Computed values

| formula | space group | case | theory | remark | result | measured |
|---|---|---|---|---|---|---|
| rhombohedral yttrium bismuth oxide (YBiO$_{3}$) | R3c | - | r²SCAN | - | enthalpy of formation -2.53 eV/atom | - |
| orthorhombic rubidium europium zirconium fluoride (RbEuZrF$_{7}$) | Cmcm | 151Eu Mössbauer spectrum | r²SCAN | - | Eu Mössbauer isomer shift with respect to EuF$_{3}$ -14.1 mm/s; Eu Mössbauer quadrupole coupling constant e²qQ 13.58 mm/s; V$_{zz}$(Eu) 10.8 ×10²¹ V/m²; η of the EFG at Eu 0.77 | - |
| tetragonal potassium indium gallium telluride (K$_{2}$InGaTe$_{4}$) | I-4 | I-4 ordering, 33% unlike pairs | PBEsol | - | cell volume per atom 37.4 Å³/atom | - |
| CeI2F | P63/mmc, No. 194 | - | r2SCAN+rVV10 | - | V$_{zz}$(I) 7.65 ×10²¹ V/m²; η of the EFG at I 0.09; unsigned quadrupole coupling constant (QCC) of I 127 MHz; highest I NQR frequency 38.1 MHz; V$_{zz}$(F) -5.51 ×10²¹ V/m²; η of the EFG at F 0.03 | - |
| trigonal rubidium potassium protactinium bromide (RbKPaBr$_{6}$) | P-31c | - | r2SCAN+rVV10 | - | electron density-of-states effective mass 24 mₑ; effective density of states at the conduction band edge at room temperature 3e+21 cm^-3; energy of the next same-spin conduction band above the lowest conduction band 0.00 eV; separation between the spin-up and spin-down conduction band minima 0.40 eV; m$_{dh}$* 22 mₑ; N$_{v}$ at room temperature 2.6e+21 cm^-3 | - |
| tetragonal Ta$_{2}$NbGa intermetallic | P4/mmm | - | r²SCAN | - | unscreened intraband plasma energy 4.16 eV; smallest principal Drude plasma energy ħω_p 3.86 eV; lowest plasmon energy ħω_pl 20.30 eV; opaque-surface solar absorptance α$_{sol}$ 41 %; T$_{vis}$ of a 10 nm film 16 %; spectral width of the indefinite-permittivity range 0.00 eV | - |
| tetragonal TiPd$_{3}$In$_{2}$ intermetallic | P4/mmm | - | r²SCAN | - | bulk elastic modulus 142 GPa | - |
| Ga2GeTe | I-42d | (110) surface, 8.4 Å film | HISS | - | calculated E$_{gap}$ 1.36 eV | - |
| tetragonal CeCuPN | P4/nmm | - | r²SCAN | - | enthalpy of formation -1.05 eV/atom | - |
| Fm-3m LiI(100) on F-43m ZnTe(100) | - | - | r2SCAN+rVV10 | - | interfacial work of separation 0.451 J m⁻²; shortest film–substrate distance 2.88 Å; interface dipole -0.750 eV | - |
| tetragonal yttrium gold oxide (Y$_{2}$AuO$_{2}$) | I4/mmm | - | r²SCAN | - | enthalpy of formation -2.84 eV/atom | - |
| monoclinic indium gallium zinc oxide (InGaZnO$_{4}$) | P2/m | vacancy–N defect pair ($\mathrm{V_{Ga}}$–$\mathrm{N_{O}}$), ordered alloy structure | HSE06 | v_Ga can rearrange into a lower defect | binding energy E$_{b}$ (Fermi level at the conduction band minimum, positive if bound) -1.08 eV | - |
| tetragonal strontium iron molybdenum oxide (Sr$_{4}$Fe$_{3}$MoO$_{12}$) | P4/mmm | - | r2SCAN+U | - | opposite-spin valence band edge below the VBM 0.28 eV; fully spin-polarised energy range at the bottom of the conduction band 0.91 eV | - |
| rhombohedral ordered Ge$_{0.1}$Sn$_{0.9}$ | R3m | - | PET-OMat-S (machine-learned potential) | without LO-TO splitting | highest optical phonon frequency at Γ 200 cm-1 | - |
| orthorhombic CuAlTeS | I2$_{1}$2$_{1}$2$_{1}$ | electron carriers | HSE06 + SOC | - | absolute Seebeck coefficient S(T = 600 K) at doping level N = 1e+18 cm⁻³ -410 μV/K; absolute Seebeck coefficient S(T = 600 K) at doping level N = 1e+19 cm⁻³ -220 μV/K; absolute Seebeck coefficient S(T = 600 K) at doping level N = 1e+20 cm⁻³ -78 μV/K | - |
| orthorhombic InSbSe$_{3}$ | Cmc2$_{1}$ | - | r2SCAN + SOC | The undoped crystal's own electrons and holes change the coefficient by 10 μV/K or more up to 10¹⁸ per cm³ at 600 K and up to 10¹⁹ at 900 K, and the second set's often at heavier doping and lower temperature too. Those values, of which some even have their sign reversed, hang on the gap, and on giving electrons and holes the same relaxation time. r2SCAN usually makes a gap too narrow. HSE06 gives these bands a gap of 0.58 eV | intrinsic Seebeck coefficient at room temperature with DOS scattering -431 μV/K; intrinsic Seebeck coefficient at 600 K with DOS scattering -250 μV/K; intrinsic Seebeck coefficient at 900 K with DOS scattering -184 μV/K | - |
| Cu5Au5Zn2 | C2/m | - | r²SCAN | - | unscreened intraband plasma energy 7.24 eV; smallest principal Drude plasma energy ħω_p 6.67 eV; localized surface plasmon resonance quality factor −ε$_{1}$/ε$_{2}$ at 633 nm 2.2; opaque-surface solar absorptance α$_{sol}$ 21 %; T$_{vis}$ of a 10 nm film 45 %; spectral width of the indefinite-permittivity range 0.00 eV | - |
| monoclinic Ti$_{2}$Ta$_{3}$Nb$_{2}$ intermetallic | C2/m | - | r²SCAN | - | Ti 3d electron count per atom (filled states) 2.8; normalized first moment of the occupied Ti 3d projected density of states about E$_{F}$ -1.29 eV; Ta 5d electron count per atom (filled states) 4.1; normalized first moment of the occupied Ta 5d projected density of states about E$_{F}$ -1.63 eV; Nb 4d electron count per atom (filled states) 4.4; normalized first moment of the occupied Nb 4d projected density of states about E$_{F}$ -1.65 eV | - |
| cubic IrRhZnAl intermetallic | F-43m | biaxially strained by -0.8% in the (110) plane | HSE06 | - | lowest optical-branch frequency at the BZ center (negative for an imaginary mode) 187.6 cm-1 | - |
| CdGeP$_{2}$ chalcopyrite | - | - | HISS | - | calculated minimum direct energy gap 2.254 eV | band gap = 1.8 eV |
| CuAu-ordered CuInS2 | P-4m2 | -1.5% biaxial strain in the (110) plane | PBEsol | - | lowest optical-branch frequency at the BZ center (negative for an imaginary mode) 61.10 cm-1 | - |
| Dy2O3 | Ia-3 | Sn on Dy's site, site 8a at 0 0 0 | r2SCAN with HSE06 band edges | 4f levels left out | trap level E$_{t}$ − E$_{v}$ (+/−) 3.94 eV; trap depth E$_{c}$ − E$_{t}$ (+/−) 1.54 eV | - |
| Ca3PdN | Pm-3m | - | r²SCAN | - | Ca 3d partial density of states at the Fermi level per eV per Ca atom 0.37; Pd 4d partial density of states at the Fermi level per eV per Pd atom 0.061; N 2p partial density of states at the Fermi level per eV per N atom 0.15 | - |
| rhombohedral CuIn$_{2}$SbO$_{6}$ | R3 | 121Sb Mössbauer spectrum | r²SCAN | - | Sb Mössbauer isomer shift with respect to InSb 6.95 mm/s; Sb Mössbauer quadrupole coupling constant e²qQ -1.18 mm/s; V$_{zz}$(Sb) 2.70 ×10²¹ V/m²; η of the EFG at Sb 0.00 | - |
| Sn5TeSe5 | C2/m | - | r2SCAN+rVV10 | metallic, and in good metals electrons carry most of the heat | ratio of bulk to shear moduli (K/G) 2.53; longitudinal elastic wave velocity (v$_{l}$) 3.23 km/s; shear sound velocity 1.64 km/s; v$_{m}$ 1.84 km/s; Debye temperature 180 K; κ$_{min}$ 0.39 W/m·K | - |
| hexagonal magnesium copper germanide (Mg$_{2}$Cu$_{3}$Ge) | P6$_{3}$/mmc | - | r²SCAN | - | real part of the dielectric function at 633 nm -1.7; absorptive part ε$_{2}$ of the complex permittivity for 633 nm light 28 | - |
| orthorhombic VRuCuAu intermetallic | Pmmm | - | PBEsol | - | longitudinal sound velocity v$_{l}$ (polycrystalline) 5.115 km/s; polycrystalline shear wave velocity 2.553 km/s; θ$_{D}$^el 357.2 K | - |
| tetragonal EuMg$_{6}$In$_{2}$ intermetallic | P4/mmm | - | r²SCAN | - | maximum site-projected spin moment 6.527 μ_B | - |
| rhombohedral C$_{8}$H$_{24}$As$_{6}$BiN$_{2}$RbS$_{12}$ | R-3 | - | r2SCAN + SOC | - | r2SCAN gap with SOC 2.08 eV | - |
| orthorhombic yttrium palladium silicide (YPd$_{4}$Si) | Cmmm | - | r²SCAN | - | enthalpy of formation -0.80 eV/atom | - |
| monoclinic C$_{16}$H$_{20}$Cl$_{2}$N$_{4}$O$_{4}$ | C2 | - | r2SCAN+rVV10 | - | first-neighbor distance r(H–O) 0.98 Å; first-neighbor distance r(H–N) 1.04 Å; first-neighbor distance r(C–H) 1.08 Å; first-neighbor distance r(C–N) 1.33 Å; first-neighbor distance r(H–Cl) 2.07 Å | - |
| half-Heusler TiNiSn | F-43m | - | revPBE | - | enthalpy of formation -0.51 eV/atom | - |